Tables give the electron affinity of hydrogen as 0.75 eV. The electron affinity of helium is not positive, as its atom forms no stable anion. The electron affinity of lithium is 0.62 eV. The electron affinity of beryllium is not positive, as its atom forms no stable anion. For boron, the electron affinity is 0.28 eV. Carbon's electron affinity is 1.26 eV. What is the electron affinity of nitrogen? It is zero or negative, since the atom doesn't bind an extra electron. The electron affinity of oxygen is 1.46 eV. What is the electron affinity of fluorine? It is 3.40 eV. What is the electron affinity of neon? It is zero or negative, since the atom doesn't bind an extra electron.